{"compound": "BiSc₂NpO₈", "space_group": "Cmmm, orthorhombic", "method": "r²SCAN", "cell volume per atom [Å3/atom]": 13.3}
{"compound": "RbFeRh2O6", "space_group": "R-3", "method": "r2SCAN+U", "cell volume per atom [Å3/atom]": 16.1}
{"compound": "indium monosulfide (InS)", "space_group": "Pnnm, orthorhombic", "method": "PBEsol", "remark": "doubtful: it relaxed to a cell whose proportions differ from the given one's by over 8%", "cell volume per atom [Å3/atom]": 23.0, "measured": "volume 23.29 Å³/atom (diffraction)"}
{"compound": "ordered Al₀.₂₅Ga₀.₇₅Se₀.₅S₀.₅", "space_group": "Pm, monoclinic", "method": "r2SCAN+D3(BJ)", "cell volume per atom [Å3/atom]": 23.2}
{"compound": "WPdNi4", "space_group": "F-43m", "method": "LDA", "cell volume per atom [Å3/atom]": 11.4}
{"compound": "indium(I) bromide (InBr)", "space_group": "Cmcm, orthorhombic", "system": "(010)-plane biaxial strain: -3%", "method": "PET-OMAD-S+D3(BJ) (machine-learned potential)", "cell volume per atom [Å3/atom]": 27.7, "measured": "unstrained InBr (Cmcm): volume 32.67 Å³/atom (diffraction)"}
{"compound": "ordered GeSe₀.₅Te₀.₅", "space_group": "Cm, monoclinic", "method": "r²SCAN", "cell volume per atom [Å3/atom]": 25.8}
{"compound": "Ca₅VO₆", "space_group": "C2/m, monoclinic", "method": "r2SCANh", "remark": "not the ground state", "cell volume per atom [Å3/atom]": 13.0}